Simulation summary

HSE06+D3 run on C10H9N3 in No. 2, at 2 GPa (remark: doubtful) finished: average electron effective mass = 5.76 m_0
HSE06 hybrid DFT run on sodium hydride (NaH) in No. 225 finished: p-type Fermi surface complexity factor calculated with the HSE06 hybrid functional = 8.0, smallest principal hole effective mass (HSE06) = 1.43 m_0, HSE06-calculated hole mass mh along the highest-mass direction = 1.43 m_0, assured hole Fermi surface complexity factor (HSE06) = 8.0, assured DOS mass md* for holes from HSE06 = 5.73 m_0
r2SCAN meta-GGA run on Sc3RhGa2 in No. 123 finished: compression modulus = 101 GPa
r2SCAN meta-GGA run on Al2W3N6 in No. 8, (10-1) slab (remark: may be polar) finished: γ_surf = 1.71 J m⁻²
r2SCAN+U run on ZnCoP2O7 in No. 2 finished: average volume per atom = 10.8 Å³/atom; vs observed: ZnCoP2O7 (P21/c): volume 10.92 Å³/atom (294 K, diffraction)
SevenNet-l3i5 (machine-learned potential) run on NaBaOH in No. 129 finished: softest optical mode frequency at q = 0 (negative if unstable) = -217.8 1/cm
r2SCAN meta-GGA run on Sr2InSn2 in P4/mnc finished: interband part of Im ε(ω) at a photon energy of 3 eV = 10, interband part of Im ε(ω) at a photon energy of 5 eV = 4.9
DD-RSH-CAM run on CaZrGeO5 in P-1, N on O's site, site 2i at 0.31 0.89 0.63 (remark: further charges may be stable) finished: charge-state transition level (+3/+2) referenced to the VBM = 2.73 eV, charge-state transition level (+3/+2) under the CBM = 4.60 eV, charge-state transition level (+2/+1) referenced to the VBM = 3.19 eV, charge-state transition level (+2/+1) under the CBM = 4.13 eV, charge-state transition level (+1/0) referenced to the VBM = 3.22 eV, charge-state transition level (+1/0) under the CBM = 4.11 eV
r2SCAN meta-GGA run on Ba4Nb14O23 in Cmmm, neutral O vacancy, site 4h at 0.34 0 0.5, O-rich finished: defect formation enthalpy ΔHf = 6.07 eV
r2SCAN with HSE06 band edges run on cubic scandium(III) oxide in No. 206, Mg_Sc center, crystallographic site 24d, x/a = 0.29, y/b = 0, z/c = 0.25 finished: ZPL of the conduction-band-to-defect transition (initial charge state 0) = 4.63 eV, Franck–Condon shift for electron capture at charge 0 = 1.13 eV, mean phonon energy ħω for electron capture at q = 0 = 59 meV, lower limit on the Huang–Rhys factor for electron capture by a center of charge 0 = 19.3, classical barrier for nonradiative electron capture in the 0 charge state = 2.70 eV, free-to-bound emission peak (radiative electron capture, initial q = 0) = 3.50 eV
r2SCAN meta-GGA run on ScRh3Zn2 in P-3m1 finished: interband part of Im ε(ω) at a photon energy of 0.5 eV = 44, interband part of Im ε(ω) at a photon energy of 0.75 eV = 30, interband part of Im ε(ω) at a photon energy of 1 eV = 16, interband part of Im ε(ω) at a photon energy of 1.25 eV = 13, interband part of Im ε(ω) at a photon energy of 1.5 eV = 19, interband part of Im ε(ω) at a photon energy of 2 eV = 17
r2SCAN meta-GGA run on rock-salt nickel monohydride finished: compression modulus = 218 GPa; vs observed: bulk modulus 191 GPa (gamma2, fcc metal lattice with octahedral H (rocksalt), powder, 300 K, x-ray diffraction equation of state)